* monoclinic GaB<sub>2</sub>P<sub>3</sub> in Cm, point defect Sn<sub>P</sub> (site 2 of 6), 1 out of 12: AM05 calculated E<sub>gap</sub> (HOMO-LUMO) 0.000 eV
* tetragonal ordered CdS<sub>0.2</sub>Te<sub>0.8</sub> in I-4, [001]–[110] shear strain: +2.25%: AM05 calculated direct gap E<sub>g</sub>,dir 0.780 eV
* monoclinic sodium yttrium indium oxide Na<sub>3</sub>YIn<sub>2</sub>O<sub>6</sub> in C2/m: r2SCAN meta-GGA electron effective mass at 2° from c* 0.43 m₀, m<sub>e</sub>* perpendicular to that axis 0.33 m₀
* tetragonal ScMnCo<sub>4</sub>Al<sub>2</sub> intermetallic in P4/mmm, double counting: fixed, bands: r2scan, kelvin: 600: r²SCAN+DMFT at 600 K with a fixed double counting (remark: sensitive to the assumed scattering) DMFT power factor in the paramagnetic state at 600 K 4.3 μW/(cm K²)
* monoclinic barium molybdenum oxide Ba<sub>3</sub>MoO<sub>6</sub> in C2/m, [100]–[010] shear strain: +4.5%: SCAN0 calculated energy band gap 4.40 eV
* MgFe4As12 in Im-3: r2SCAN meta-GGA average QTAIM charge of Mg 1.62 e, average QTAIM charge of Fe 0.34 e, average QTAIM charge of As -0.25 e
* In2S3 in I41/amd, Mn on In's site: r²SCAN, against HSE06's band edges E<sub>A</sub> − E<sub>V</sub> 1.51 eV
* triclinic K<sub>2</sub>GeSe<sub>2</sub>S in P-1: r²SCAN+rVV10 E(VB) − E(VB−1) 0.00 eV
* Pd5Cu4Au in P4/mmm: r2SCAN meta-GGA CIE L* 82, a* (CIELAB colour) 1, color parameter b* 4, CIELAB chroma 4
* trigonal strontium aluminum carbide SrAl<sub>2</sub>C<sub>2</sub> in P-3m1: r2SCAN meta-GGA isochoric specific heat capacity (298 K) 0.561 J/(g K)
* triclinic lithium uranium molybdenum oxide Li<sub>2</sub>UMo<sub>2</sub>O<sub>10</sub> in P-1: r2SCAN meta-GGA electron occupation of the 2p subshell per oxygen atom 4.7, oxygen 2p band centre (filled states only, valence band top at zero) -1.94 eV
* tetragonal Sr<sub>4</sub>AuZn intermetallic in P4/mmm: r2SCAN meta-GGA calculated energy band gap 0.00 eV
* tetragonal Rh<sub>2</sub>PdZn<sub>3</sub> intermetallic in P4/mmm: r2SCAN meta-GGA calculated energy band gap 0.00 eV
* tetragonal strontium indium oxide SrIn<sub>2</sub>O<sub>4</sub> in I4/mmm: MACE-MPA-0+D3(BJ) (machine-learned potential) cell volume per atom 14.0 Å3/atom [experimental value: SrIn2O4 (Pnma): volume 13.10 Å³/atom (diffraction)]
* monoclinic manganese titanium sulfide Mn<sub>2</sub>TiS<sub>4</sub> in C2/m, temp. 300 K: r2SCAN meta-GGA cubic anharmonicity of the forces at classical thermal amplitudes as a percentage of the harmonic term 20, 100 × τ<sub>4ph</sub>⁻¹/τ<sub>total</sub>⁻¹ for heat-carrying modes 12, percentage contribution of tunneling to thermal conductivity 10
* ScNbH4 in P4/mmm: r2SCAN meta-GGA CIE L* 73, a* (CIELAB colour) 0.00, color parameter b* 2, CIELAB chroma 2
* PbO2 in I41/amd: r2SCAN meta-GGA electron DOS mass m<sub>de</sub> 0.21 m₀, N<sub>c</sub> at room temperature 2.5e+18 cm^-3, energy of the next conduction band above the lowest one 3.59 eV, effective mass of a hole (m*<sub>h</sub>) 2.8 m₀, density-of-states mass m<sub>d</sub>* for holes 14 m₀, valence-band effective DOS at room temperature 1.4e+21 cm^-3
* rhombohedral Bi<sub>6</sub>TeO<sub>12</sub> in R-3: r2SCAN meta-GGA static relative permittivity 25.9
* rhombohedral Gd<sub>2</sub>(SO<sub>4</sub>)<sub>3</sub> in R-3c: r2SCAN meta-GGA E<sub>hull</sub> 12 meV per atom, cohesion energy 5.28 eV/atom, density 3.32 g/cc [experimental value: Gd2(SO4)3 (phase not stated): density 4.139 g/cm³ (287.6 K)]
* C6H18Cl2MnN18O4 in P3: r²SCAN+rVV10 E<sub>hull</sub> 440 meV per atom, cohesion energy 4.01 eV/atom, density 1.94 g/cc
* Pb2CrF7 in P21/c: r²SCAN+U μ_0M_s 0.24 T
* tetragonal LaMg<sub>2</sub>Ir<sub>2</sub> intermetallic in I4/mmm: r2SCAN meta-GGA unscreened free-carrier plasma energy ħω_p 3.92 eV, minimum unscreened ħω_p over polarizations 2.77 eV, energy of the lowest-lying plasmon 10.02 eV, solar-weighted absorptance of an optically thick sample 43 %, fraction of daylight transmitted by a 10-nm-thick film 17 %, hyperbolic spectral bandwidth Δ(ħω) 0.00 eV
* rhombohedral strontium platinum oxide Sr<sub>3</sub>PtO<sub>6</sub> in R-3: r2SCAN meta-GGA K<sub>0</sub> 96 GPa
* tetragonal NiAuCu<sub>2</sub>Sn<sub>8</sub> intermetallic in I4/mmm: GGA-PBEsol lowest q = 0 optical phonon frequency ν<sub>opt</sub> (minus sign if imaginary) 52.83 1/cm
* titanium-silicon-nitrogen glass (55 at.% Ti, 20 at.% Si and 25 at.% N): r2SCAN meta-GGA (remark: a learned potential made the glass; this method failed its lab check) total thermal conductivity κ<sub>tot</sub> at 100 K 1.56 W/m·K, total thermal conductivity κ<sub>tot</sub> at 150 K 2.25 W/m·K, total thermal conductivity κ<sub>tot</sub> at 200 K 2.87 W/m·K, total thermal conductivity κ<sub>tot</sub> at 250 K 3.44 W/m·K, total thermal conductivity κ<sub>tot</sub> at 400 K 5.13 W/m·K, total thermal conductivity κ<sub>tot</sub> at 500 K 6.26 W/m·K
* tetragonal hafnium nickel bismuth antimonide Hf<sub>3</sub>Ni<sub>4</sub>Bi<sub>2</sub>Sb<sub>2</sub> in I-42m: r2SCAN meta-GGA E(VB) − E(VB−1) 0.00 eV
* trigonal strontium magnesium nickel fluoride SrMgNiF<sub>6</sub> in P-31c, temp. 300 K: r²SCAN+U lattice thermal conductivity κ<sub>L</sub> 4.5 W/m·K, lattice thermal conductivity κ<sub>pure</sub> of isotopically pure material 4.5 W/m·K, lattice thermal conductivity at a grain size of 100 nm 3.4 W/m·K, thermal diffusivity due to phonons 1.7 mm²/s, volumetric specific heat at constant volume 2.56 MJ/(m³ K), heat-capacity-weighted anharmonic linewidth-to-frequency ratio in percent 2.4
* triclinic C<sub>16</sub>H<sub>17</sub>NO<sub>5</sub> in P-1: r²SCAN+rVV10 shifted to the HSE06 gap refractive index for 589 nm light polarised at an angle of 28° to the a-axis 1.53, principal refractive index at 589 nm (11° from b) 1.90, RI at 589 nm (21° from the c axis) 1.94
* tetragonal iron silicide Fe<sub>2</sub>Si<sub>3</sub> in P-4c2: r2SCAN meta-GGA electron DOS mass m<sub>de</sub> 1.5 m₀, N<sub>c</sub> at room temperature 4.5e+19 cm^-3, energy offset of the next same-spin conduction band 0.06 eV, separation between E<sub>c</sub>↑ and E<sub>c</sub>↓ 0.11 eV, effective mass of a hole (m*<sub>h</sub>) 0.49 m₀, density-of-states mass m<sub>d</sub>* for holes 0.36 m₀
* ZrTiNb4 in P2/m: r2SCAN meta-GGA spectral reflectance R(λ) at 450 nm 55 %, spectral reflectance R(λ) at 550 nm 58 %, spectral reflectance R(λ) at 633 nm 65 %, spectral reflectance R(λ) at 650 nm 66 %
* orthorhombic calcium ruthenium oxide CaRu<sub>2</sub>O<sub>6</sub> in Pnma, temp. 600 K: r2SCAN meta-GGA cubic anharmonicity of the forces at classical thermal amplitudes as a percentage of the harmonic term 22, 100 × τ<sub>4ph</sub>⁻¹/τ<sub>total</sub>⁻¹ for heat-carrying modes 7, percentage contribution of tunneling to thermal conductivity 19
* orthorhombic calcium vanadium oxide CaV<sub>2</sub>O<sub>5</sub> in Pmmn: GGA-PBEsol maximum local spin moment 0.691 μ_B